DFT results

formula	symmetry	case	measured	method	calculated energy band gap [eV]
rock-salt indium monoselenide	-	(001)-oriented surface, 14.5 Å film	bulk InSe (hexagonal): band gap 1.32 eV (30 K)	HSE12s	0.00
Ti₄C	R3̄m	(101̄1)-oriented surface, 7.7 Å film	-	vdW-DF-cx	0.00
CO2	R-3c	at 3 GPa	-	HSE06+D3(BJ)	8.71
Hf₂TiGeO₈	C222	-	-	RS-DDH	5.08
(In₀.₈₉₆Sc₀.₁₀₄)₂O₃	Ia3̄	random alloy	-	DFT-HSE06	3.05
Tl2MgBrCl3	Immm	-	-	r²SCAN+rVV10	3.76
CsRbScInO₄	P2/m	-	-	DFT-PBEsol	2.76
1T-titanium ditelluride	P3̄m1	-	band gap 0 eV (metallic, no gap)	DFT-HSE06	0.00